With r2SCAN shifted to the HSE06 gap with spin–orbit coupling, we obtain for Sr3PbTe4 (space group #123) a long-wavelength refractive index of 3.03, an electronic contribution to the dielectric constant of 9.15, a refractive index at a wavelength of 589 nm of 3.59, a birefringence in the long-wavelength limit of 0.466, a refractive-index anisotropy at 589 nm of 0.765 and a photon energy hν at the 1 per micron onset of direct absorption of 1.15 eV.

With r2SCAN+U shifted to the HSE06 gap, we obtain for Ca3MnO4 (space group #12) a long-wavelength refractive index of 1.88, an electronic contribution to the dielectric constant of 3.53, a refractive index at a wavelength of 589 nm of 1.91, a birefringence in the long-wavelength limit of 0.006, a refractive-index anisotropy at 589 nm of 0.007 and a ν_d of 39.

With r2SCAN+rVV10 shifted to the HSE06 gap, we obtain for BiN2F5 (space group Immm) a long-wavelength refractive index of 1.52, an electronic contribution to the dielectric constant of 2.30, a refractive index at a wavelength of 589 nm of 1.54, a birefringence in the long-wavelength limit of 0.147, a refractive-index anisotropy at 589 nm of 0.155 and a ν_d of 35.

In experiments on AsI3 (D0_5 type, R-3), the refractive index is 2.59 (single crystal, in the basal plane). In experiments on AsI3 (R-3), the electronic permittivity is 4.8 (in the basal plane). With r2SCAN+rVV10 shifted to the HSE06 gap, we obtain for AsI3 (space group P-31m) a long-wavelength refractive index of 2.97, an electronic contribution to the dielectric constant of 8.82, a refractive index at a wavelength of 589 nm of 3.54, a birefringence in the long-wavelength limit of 0.181, a refractive-index anisotropy at 589 nm of 0.379 and a photon energy hν at the 1 per micron onset of direct absorption of 2.58 eV.

With r2SCAN shifted to the HSE06 gap, we obtain for Cs3TlNp2O9 (space group #164) a long-wavelength refractive index of 2.21, an electronic contribution to the dielectric constant of 4.90, a refractive index at a wavelength of 589 nm of 2.35, a birefringence in the long-wavelength limit of 0.006, a refractive-index anisotropy at 589 nm of 0.014 and a photon energy hν at the 1 per micron onset of direct absorption of 2.80 eV.

Calculations on AgMgVO4 (space group Pnma) with r2SCAN shifted to the HSE06 gap yield a long-wavelength refractive index of 2.11, an electronic contribution to the dielectric constant of 4.47, a refractive index at a wavelength of 589 nm of 2.19, a birefringence in the long-wavelength limit of 0.107, a refractive-index anisotropy at 589 nm of 0.136 and a ν_d of 20.

Experiment gives Sb2Se3 (Pnma) an electronic permittivity of 13.7 (in the basal plane). Experiment gives Sb2Se3 (amorphous) a refractive index of 3.66 (at 800 nm, ellipsometry). Calculations on rhombohedral antimony selenide with r2SCAN+rVV10 shifted to the HSE06 gap yield a long-wavelength refractive index of 4.92, an electronic contribution to the dielectric constant of 24.2, a refractive index at a wavelength of 589 nm of 5.51, a birefringence in the long-wavelength limit of 0.313, a refractive-index anisotropy at 589 nm of 0.382 and a photon energy hν at the 1 per micron onset of direct absorption of 0.72 eV.

With r2SCAN+rVV10 shifted to the HSE06 gap, we obtain for Cs2Zn2CrTe4 (space group #12) a long-wavelength refractive index of 2.42, an electronic contribution to the dielectric constant of 5.84, a refractive index at a wavelength of 589 nm of 2.60, a birefringence in the long-wavelength limit of 0.119, a refractive-index anisotropy at 589 nm of 0.178 and a photon energy hν at the 1 per micron onset of direct absorption of 2.83 eV.

Calculations on RbFe2F6 (space group Pnma) with r2SCAN+U shifted to the HSE06 gap yield a long-wavelength refractive index of 1.56, an electronic contribution to the dielectric constant of 2.42, a refractive index at a wavelength of 589 nm of 1.56, a birefringence in the long-wavelength limit of 0.038, a refractive-index anisotropy at 589 nm of 0.042 and a photon energy hν at the 1 per micron onset of direct absorption of 1.49 eV.

With r2SCAN shifted to the HSE06 gap, we obtain for Ca2ScRuO6 (space group #14) a long-wavelength refractive index of 2.31, an electronic contribution to the dielectric constant of 5.32, a refractive index at a wavelength of 589 nm of 2.48, a birefringence in the long-wavelength limit of 0.039, a refractive-index anisotropy at 589 nm of 0.080 and a photon energy hν at the 1 per micron onset of direct absorption of 2.78 eV.

Calculations on Na6InCl8 (space group #225) with r2SCAN shifted to the HSE06 gap yield a long-wavelength refractive index of 1.82, an electronic contribution to the dielectric constant of 3.30, a refractive index at a wavelength of 589 nm of 1.66, a photon energy hν at the 1 per micron onset of direct absorption of 1.18 eV, a calculated optical absorption onset relative to E_g of 0.31 eV and a photon energy hν at the 10 per micron onset of direct absorption of 1.18 eV.

Calculations on Ba3Zr2O7 (space group I4/mmm) with r2SCAN shifted to the HSE06 gap yield a long-wavelength refractive index of 2.00, an electronic contribution to the dielectric constant of 4.00, a refractive index at a wavelength of 589 nm of 2.04, a birefringence in the long-wavelength limit of 0.030, a refractive-index anisotropy at 589 nm of 0.033 and a ν_d of 37.